First-principles data

formula  space group  case  theory  atomic volume [Å³ per atom]  experiment
Al<sub>3</sub>Ag<sub>2</sub>Ba  P6/mmm  -  DFT (PBEsol)  20.9  -
ThZnN<sub>2</sub>  R-3m  -  r2SCAN meta-GGA  18.2  -
RhY<sub>2</sub>Na<sub>3</sub>O<sub>6</sub>  C2/m  -  r2SCAN meta-GGA  12.7  -
K2Cu(SO4)Cl2  Pnma  -  r2SCAN meta-GGA  19.2  volume = 19.14 Å³/atom (diffraction)
Sn<sub>2</sub>Sc<sub>2</sub>O<sub>7</sub>  C2/m  -  MACE-MPA-0 (machine-learned potential)  14.8  -
quadruple perovskite Mn<sub>7</sub>BiO<sub>12</sub>  Cm  -  r2SCAN meta-GGA  10.3  -
CuRhTi  C2/c  +1.5% biaxial strain parallel to (010)  r²SCAN+D3(BJ)-ATM  14.0  -
CdCa<sub>4</sub>SrTe<sub>6</sub>  C2/m  -  r2SCAN meta-GGA  32.7  -